DFT results

r2SCAN+rVV10 with HSE06 band edges predicts that F on the S site in TaAg3S4 (P-43m) (optimal growth conditions for forming the defect) has a formation energy with Fermi level at valence band top (charge +1) of 0.89 eV, a formation energy with Fermi level at valence band top (charge 0) of 2.55 eV and a formation energy with Fermi level at valence band top (charge -1) of 4.27 eV.
HSE predicts that Sr2CuO2Cl2 (I4/mmm) (remark: of the electrons alone, at long wavelengths) has a refractive index of 1.92 and a birefringence of 0.147.
rVV10 predicts that Nb2FeTeS5 (Cm) has a density of states within about 0.2 eV of the Fermi level of 0.359 states/eV per atom and a largest spin moment on one atom of 2.186 μB.
Experiment gives unstrained ZrO2 (P21/c) a volume of 11.72 Å³/atom (diffraction). r²SCAN gives rutile-type ZrO2 (+3% (001) biaxial strain) a volume of 13 Å³/atom.
r²SCAN predicts that In2IrNd (Cmcm) has a resistivity rise at 300 K of 0.34 % per K, a resistivity at 77 K of 8.5 μΩ cm, a resistivity of 8nm wire along best of three axes at 300 K of 49 μΩ cm, a current weighted mean free path at 300 K of 4.3 nm, a Drude lifetime at 300 K of 7.6 fs and an electronic thermal conductivity by Wiedemann Franz at 300 K of 18 W/(m K).
rVV10 gives GeIn2Te4 (R3m) a lowest optical phonon at the zone centre (negative if imaginary) of 25.44 cm⁻¹.
r2SCAN+U+rVV10 predicts that MnMg5Cl12 (C2/m) has a net magnetic moment of 0.3 μB/atom.
r2SCAN+U predicts that NpU2Ba3O9 (P-3m1) has an energy above hull of 49 meV/atom and a density of 7.92 g/cm³.
r²SCAN predicts that Ba2Sc2O5 (Pbam) has a mean Bader charge (Ba) of 1.53 e, a mean Bader charge (Sc) of 2.01 e and a mean Bader charge (O) of -1.42 e.
r²SCAN predicts that Ta2Ra3O8 (R-3m) has a hole mass (in the ab plane) of 11 m_e and a hole mass (along c) of 3.8 m_e.
GGA-PBEsol gives the (101) surface of Hf4TiZn5 (P4/mmm) (12.6 Å film) a surface energy of 2.2 J/m2.
HSE predicts that AlScCO (R-3m) has a theoretical band gap of 1.2 eV.
r2SCAN+rVV10 predicts that non-crystalline Sn-Ga-O (cation ratio Sn:Ga = 80:20) (remark: a learned potential made the glass) has a density of 6.394 g/cm³, a Young's modulus of 124.839 GPa, a mean coordination of the cations of 5.769, a mean bond length of 2.045 Å and a formation energy of -1.776 eV/atom.
r2SCAN+rVV10 gives the Si(110)/LaOS(201) interface a work of separation of 1.60 J/m², a shortest distance across of 1.65 Å and an interface dipole of 1.10 eV.
r²SCAN gives CdAg2GeS4 (Pna21) a strongest Raman line of 357 cm-1, a strongest Raman line percent of area of 35, a strongest Raman line efficiency of 2800 ×10⁻⁹ per cm per sr, a total Raman efficiency of 7800 ×10⁻⁹ per cm per sr and a mean electronic permittivity of 6.26.
r2SCAN+U predicts that MoFeO4 (P2/c) has an electrons per atom (filled shells, Fe 3d) of 6.1, a band centre from the valence band top (filled shells, Fe 3d) of -3.54 eV, an electrons per atom (filled shells, Mo 4d) of 3.3, a band centre from the valence band top (filled shells, Mo 4d) of -5.85 eV, an electrons per atom (filled shells, O 2p) of 4.9 and a band centre from the valence band top (filled shells, O 2p) of -4.35 eV.